DFT results

Calculations on conduction-band electrons in In2SnO5 [Cmcm] with r2SCAN+SOC yield a S at carrier concentration 1e+18 cm⁻³ and T = 900 K of -451 μV/K, a S at carrier concentration 1e+19 cm⁻³ and T = 900 K of -257 μV/K and a S at carrier concentration 1e+20 cm⁻³ and T = 900 K of -98 μV/K.
Calculations on Cs2Y2PuS6 [C2/m] with r2SCAN+rVV10 yield a size of the spin moment per plutonium atom with spin-orbit interaction included of 3.78 Bohr magnetons.
With DFT (PBEsol), we obtain for R-Nb2O5 (uniaxially strained by +1% along [010]) a frequency of the lowest Γ-point optical mode (negative values denote imaginary frequencies) of 119.8 cm⁻¹, an orientationally averaged electronic relative permittivity εr,∞ of 5.263 and a n_avg (long-wavelength limit, mean over directions) of 2.294. Experimentally, unstrained Nb2O5 (B, C2/c) has a refractive index of 2.64 (at 632.8 nm).
Calculations on carbon on the oxygen site in CaO2 [C2/c] with HSE06 hybrid DFT yield a transition level (2+/0) above Ev of 1.19 eV and a transition level (2+/0) below Ec of 3.98 eV.
With r2SCAN+rVV10 with HSE06 band edges, we obtain for rhombohedral ZnTiO3(10-14) with a tetragonal HfSiS(001) overlayer (remark: this method failed a lab check: a barrier's change between two metals on one substrate) an n-type Schottky barrier of 0.980 eV and a p-type Schottky barrier of 3.78 eV.
Calculations on MgZnSn [P6_3mc] with r2SCAN meta-GGA yield an interband imaginary permittivity ε″ at 0.5 eV of 12, an interband imaginary permittivity ε″ at 0.75 eV of 20, an interband imaginary permittivity ε″ at 1 eV of 21, an interband imaginary permittivity ε″ at 1.25 eV of 17, an interband imaginary permittivity ε″ at 1.5 eV of 21 and an interband imaginary permittivity ε″ at 2 eV of 69.
Calculations on Hf2RhPd5 [Pbam] with r2SCAN meta-GGA yield a Hf 5d partial density of states at the Fermi level per eV per Hf atom of 0.19, a Rh 4d partial density of states at the Fermi level per eV per Rh atom of 0.90 and a Pd 4d partial density of states at the Fermi level per eV per Pd atom of 0.30.
With DD-RSH-CAM, we obtain for S vacancy in NaInSnS4 [I-4] (remark: further charges may be stable) a transition level (2+/0) above Ev of 1.70 eV, a transition level (2+/0) below Ec of 2.25 eV, a transition level (0/2−) above Ev of 3.55 eV and a transition level (0/2−) below Ec of 0.40 eV.
Calculations on YSc2H3I6 [Cm] with rVV10 yield a GH of 15.82 GPa, a Young's modulus (Voigt–Reuss–Hill average) of 40.48 GPa, an enthalpy of mixing ΔH_mix from the R3m end members ScHI2 and YHI2 of 7.018 meV atom⁻¹ and a νH of 0.279.
With r2SCAN meta-GGA, we obtain for K3RbCdAs2 [R3m] a frequency of the lowest Γ-point optical mode (negative values denote imaginary frequencies) of 36.29 cm⁻¹.
With HSE06 hybrid DFT, we obtain for the (20-1) face of Sr2Ca(BO3)2 [C2/m] (terminated by O over B, from the bulk band edges) a surface ionization energy of 6.24 eV.
Calculations on CsTmZnTe3 [Cmcm] (at the r2SCAN+rVV10 geometry) with PBE0 (remark: 4f levels left out) yield a theoretical minimum vertical gap between the valence and conduction bands of 2.75 eV.
With r2SCAN+rVV10 shifted to the HSE06 gap, we obtain for C11H11N9O3 [P-1] a n∞ of 1.83, a high-frequency relative permittivity of 3.36, a real refractive index (589 nm) of 1.90, a long-wavelength refractive-index anisotropy of 0.534, a birefringence at 589 nm of 0.632 and an Abbe number of 15.
Calculations on TaPd5Al [P4/mmm] with r2SCAN meta-GGA yield a D(EF) with spin-orbit interaction of 0.34 per eV per atom.
Calculations on ordered Sn0.25Ge1.75C [P3m1] (ε = +1% along [11-20], all other strain components zero) with r2SCAN meta-GGA yield a frequency of the lowest Γ-point optical mode (negative values denote imaginary frequencies) of 46.72 cm⁻¹.
With r2SCAN meta-GGA, we obtain for Ti3MoGa2 [Cmmm] a modulus of rigidity (G) of 73.1 GPa, a Young's modulus E of 188 GPa, a Poisson ratio (ν) of 0.29, a crystallographic density Dx of 6.73 g/cm^3, a hydrostatic bulk modulus of 149 GPa and a universal anisotropy index A^U of 0.82.
With r2SCAN meta-GGA, we obtain for Hf2Zr6Fe [P-62m] a Hf 5d partial density of states at the Fermi level per eV per Hf atom of 1.10, a Zr 4d partial density of states at the Fermi level per eV per Zr atom of 1.07 and a Fe 3d partial density of states at the Fermi level per eV per Fe atom of 0.65.
With r2SCAN with HSE06 band edges, we obtain for a copper-on-calcium antisite defect in CaCuSb [P6_3/mmc] (at the allowed chemical potentials that minimize its formation energy) a ΔEf(q = 0) with the Fermi energy at the VBM of 0.83 eV and a ΔEf(q = -1) with the Fermi energy at the VBM of 0.83 eV.
With r2SCAN+rVV10, we obtain for Tl2GeS3 [C2/m] a formation energy from the elements of -0.49 eV atom⁻¹.
With r2SCAN+U, we obtain for LiCrMo2O8 [P-1] a r.m.s. amplitude of vibration of molybdenum parallel to the a axis at 298 K of 0.080 Å, an rms displacement of Mo along the b axis at 298 K of 0.075 Å, a √⟨u_c²⟩ of Mo at 298 K of 0.097 Å, a r.m.s. amplitude of vibration of oxygen parallel to the a axis at 298 K of 0.105 Å, an rms displacement of O along the b axis at 298 K of 0.111 Å and a √⟨u_c²⟩ of O at 298 K of 0.117 Å.
With PET-OMAD-S (machine-learned potential), we obtain for MoAl5 [P6322] an atomic volume of 15.1 Å^3/atom. As measured, MoAl5 (P6322) has a volume of 15.43 Å³/atom (diffraction).
Calculations on Y3Cu4Ge4 [Immm] with r2SCAN meta-GGA yield an Y 4d partial density of states at the Fermi level per eV per Y atom of 0.71, a Cu 3d partial density of states at the Fermi level per eV per Cu atom of 0.11, a Ge 4s partial density of states at the Fermi level per eV per Ge atom of 0.014 and a Ge 4p partial density of states at the Fermi level per eV per Ge atom of 0.30.
With r2SCAN meta-GGA, we obtain for Mn2Fe3Pt2Ni [Pmm2] (external pressure of 3 GPa) (remark: not the ground state) an atomic volume of 13.3 Å^3/atom.
With SevenNet-l3i5 (machine-learned potential), we obtain for Ca4MgSe5 [R-3m] a formation energy from the elements of -1.85 eV atom⁻¹.
Calculations on Ga3Al2Bi3Sb2 [C2] with r2SCAN+D4 yield a formation energy from the elements of -0.07 eV atom⁻¹.
With r2SCAN+U, we obtain for ordered TlW1.5Mo0.5O6 [C2/m] an effective mass of holes at an angle of 10° to [10−1] of 0.95 m0, an effective mass of holes at an angle of 25° to [101] of 2.0 m0 and a hole effective mass along [010] of 2.2 m0.
Calculations on CdZn3SeTe3 [Amm2] with Stillinger-Weber (force field) yield a frequency of the lowest Γ-point optical mode (negative values denote imaginary frequencies) of 65.68 cm⁻¹.
With r2SCAN meta-GGA, we obtain for Ca(HF)(AsF6)2 [P2_1/c] an atomic volume of 13.6 Å^3/atom. As measured, Ca(HF)(AsF6)2 (P21/c) has a volume of 13.47 Å³/atom (diffraction).
With r2SCAN meta-GGA, we obtain for Cs2Cd(SeO3)2 [R-3m] a max. polar LO freq. of 801 cm⁻¹.
With DFT-LDA, we obtain for zinc on the aluminum site (site 2 of 11) in Ti5Al11 [Pmm2] (doped with 9.09% zinc) a DOS within ~0.4 eV of EF of 0.777 states/eV per atom.
With r2SCAN meta-GGA, we obtain for TlGa4Al3I16 [P1] a magnetic moment per atom of 0.00 μ_B/atom.
Calculations on C18H13Br [P-1] with r2SCAN+rVV10 yield a shortest C–H bond length of 1.08 Å, a nearest-neighbour C–C distance of 1.38 Å and a shortest C–Br bond length of 1.90 Å.